Computed values

formula	symmetry	case	functional	calculated band gap [eV]	measured
B2 AgCd	-	+2.4% [111] uniaxial strain	MS2	0.0	unstrained AgCd (Pm-3m): band gap = 0 eV (metallic, no gap)
CaC2-type barium carbide	-	-	DFT-HSE06	2.8	-
LuTl	Pm-3m, #221	-	DFT-r2SCAN	0.0	-
zinc telluride	-	-	DFT-PBE	1.3	band gap = 2.25 eV (cubic, 300 K)
CaPbO3	Cmcm	-	DFT-r2SCAN	1.4	-
NaLiMoO4	P4122	-	DFT-r2SCAN	4.6	-
NaSbTe2	Fd-3m	-	DFT-HSE06	1.3	NaSbTe2 (alloy, Fm-3m): band gap = 0.47 eV
Li3CdO	R3m, #160	-	DFT-r2SCAN	0.0	-
ThRhAl	P-62m, #189	-	r2SCAN+rVV10	0.0	-
CoMnSe2	P-4m2, #115	-	DFT-r2SCAN	0.3	-
disilicon dinitride oxide	-	slab cut parallel to the (110) plane, around 9 angstroms thick, outermost nitrogen swapped out for antimony	DFT-PBE	0.7	-
YScCl6	R3, #146	-	r2SCAN+rVV10	4.4	-